DFT (r2SCAN) predicts that ordered Ga0.8Al0.2Sb0.4As0.6 in R3m (remark: without LO-TO splitting) has a highest zone-center phonon frequency of 368 cm-1.

DFT (r2SCAN) gives CsTaB2O6 in Pmn21 (remark: without LO-TO splitting) a highest zone-center phonon frequency of 1532 cm-1.

r²SCAN+rVV10 predicts that Ba2HfSe2S2 in I4/mmm (remark: without LO-TO splitting) has a highest zone-center phonon frequency of 355 cm-1.

MACE-MPA-0 (machine-learned potential) predicts that B2 MnPd in Pm-3m (-1.2% biaxial strain in the (001) plane) (remark: not the ground state; without LO-TO splitting) has a highest zone-center phonon frequency of 189 cm-1.

hybrid DFT (HSE06) gives VZn2Al in P4/mmm (on the lattice of NbZn2Al) (remark: without LO-TO splitting) a highest zone-center phonon frequency of 278 cm-1.

DFT (r2SCAN) predicts that Sr2InTaO6 in I4/m (remark: has imaginary modes; without LO-TO splitting) has a highest zone-center phonon frequency of 830 cm-1.

DFT (r2SCAN) predicts that YCuF6 in R-3 (remark: without LO-TO splitting) has a highest zone-center phonon frequency of 581 cm-1.

GFN1-xTB (tight binding) predicts that MoSi5C6 in P3m1 (remark: without LO-TO splitting) has a highest zone-center phonon frequency of 784 cm-1.

hybrid DFT (HSE06) predicts that ordered In0.4Al0.6P in I-4m2 (at 3 GPa) (remark: without LO-TO splitting) has a highest zone-center phonon frequency of 471 cm-1.

DFT (PBEsol) predicts that K2SF4Cl2 in I4/m (remark: without LO-TO splitting) has a highest zone-center phonon frequency of 493 cm-1.

PET-OMAD-S (machine-learned potential) gives Hf5Zn in P-62m (remark: without LO-TO splitting) a highest zone-center phonon frequency of 149 cm-1.

DFT (r2SCAN) predicts that Co7Pd2 in P-62m (remark: without LO-TO splitting) has a highest zone-center phonon frequency of 289 cm-1.

PET-OMAD-S (machine-learned potential) gives YAu4Li2 in I4/mmm (remark: without LO-TO splitting) a highest zone-center phonon frequency of 440 cm-1.

PET-OMat-S (machine-learned potential) predicts that Ti5Ir3 in Im-3m (remark: without LO-TO splitting) has a highest zone-center phonon frequency of 286 cm-1.

PET-OMat-S (machine-learned potential) predicts that ordered Ga0.6Al0.4P0.6Sb0.4 in Imm2 (-3% biaxial strain in the (001) plane, other dimensions held) (remark: without LO-TO splitting) has a highest zone-center phonon frequency of 432 cm-1.

DFT (r2SCAN) gives SrZrPd2 in P4/mmm (-1% biaxial strain in the (001) plane) (remark: doubtful: the k-mesh, or the interpolation on it, may be too coarse; without LO-TO splitting) a highest zone-center phonon frequency of 179 cm-1.

rev-vdW-DF2 predicts that Ir in R-3m (remark: without LO-TO splitting) has a highest zone-center phonon frequency of 192 cm-1.

r²SCAN+U predicts that Na2BaMn(PO4)2 in P-3m1 (remark: has imaginary modes; without LO-TO splitting) has a highest zone-center phonon frequency of 1116 cm-1.

DFT (r2SCAN) predicts that stannite Cu2FeSnS4 (remark: without LO-TO splitting) has a highest zone-center phonon frequency of 335 cm-1. Experiment gives Cu2FeSnS4 (I-42m) a highest zone-centre phonon of 350 cm⁻¹ (nanostructure, 295 K, far-infrared reflectivity).

PET-OMat-S (machine-learned potential) predicts that TiAlBr6 in R-3 (remark: without LO-TO splitting) has a highest zone-center phonon frequency of 272 cm-1.

rev-vdW-DF2 gives La4Se3 in R-3m (remark: without LO-TO splitting) a highest zone-center phonon frequency of 187 cm-1.

DFT (r2SCAN) gives LaAg2F6 in C2/m (remark: has imaginary modes; without LO-TO splitting) a highest zone-center phonon frequency of 416 cm-1.

DFT (PBEsol) gives ordered Cd0.6Mg0.4Se in R3m (+2.4% shear strain between [1-100] and [11-20]) (remark: without LO-TO splitting) a highest zone-center phonon frequency of 303 cm-1.

DFT (PBEsol) gives Mg2SiO4 in I-42d (at 6 GPa) (remark: without LO-TO splitting) a highest zone-center phonon frequency of 958 cm-1. When Mg2SiO4 (spinel, Fd-3m) at ambient pressure is measured, the highest zone-centre phonon is 837 cm⁻¹ (powder, micro-Raman).

MACE-MPA-0 (machine-learned potential) gives AuIn3P2Se2 in P-4m2 (remark: without LO-TO splitting) a highest zone-center phonon frequency of 304 cm-1.

DFT (r2SCAN) predicts that Na2PtO2 in Immm (remark: without LO-TO splitting) has a highest zone-center phonon frequency of 557 cm-1.

DFT (r2SCAN) predicts that Na2HPO3 in P21/c (remark: without LO-TO splitting) has a highest zone-center phonon frequency of 2431 cm-1.

DFT (r2SCAN) predicts that Ba3Sc2H2O5 in I4/mmm (remark: without LO-TO splitting) has a highest zone-center phonon frequency of 829 cm-1.

DFT (PBEsol) predicts that V2WSi6 in C222 (remark: without LO-TO splitting) has a highest zone-center phonon frequency of 450 cm-1.

DFT (r2SCAN) predicts that Hg2ZnSeTe2 in Imm2 (at 1.5 GPa) (remark: without LO-TO splitting) has a highest zone-center phonon frequency of 184 cm-1.

SevenNet-0 (machine-learned potential) predicts that Li2NbSbO6 in R-3 (remark: without LO-TO splitting) has a highest zone-center phonon frequency of 780 cm-1.

DFT (r2SCAN) gives Li2PbGeS4 in I-42m (remark: without LO-TO splitting) a highest zone-center phonon frequency of 391 cm-1.